Calculated properties

C12H14Cl2I4N2Pb (#14) | r2SCAN+rVV10 | shear modulus: 4.3 GPa | Young's modulus: 11.6 GPa | Poisson ratio: 0.34 | density: 2.96 g/cm³ | hydrostatic bulk modulus: 10.8 GPa | universal anisotropy index: 3.0
BaSbO(BO3) (#62), n-type carriers | r2SCAN + SOC | Seebeck coefficient at 900 K (doping 1e+18 per cm³): -717 μV/K | Seebeck coefficient at 900 K (doping 1e+19 per cm³): -519 μV/K | Seebeck coefficient at 900 K (doping 1e+20 per cm³): -324 μV/K | Seebeck coefficient at 900 K (doping 1e+21 per cm³): -150 μV/K
CuGa(Te0.104S0.896)2 (#122), configurationally random alloy | hybrid DFT (HSE06) | calculated band gap with spin-orbit coupling: 1.93 eV | calculated gap bowing: 1.86 eV | bowing with spin-orbit coupling: 1.68 eV
LaOBr (#129) | DFT (r2SCAN) | volume: 22 Å³/atom; vs lab value: volume 21.07 Å³/atom (diffraction)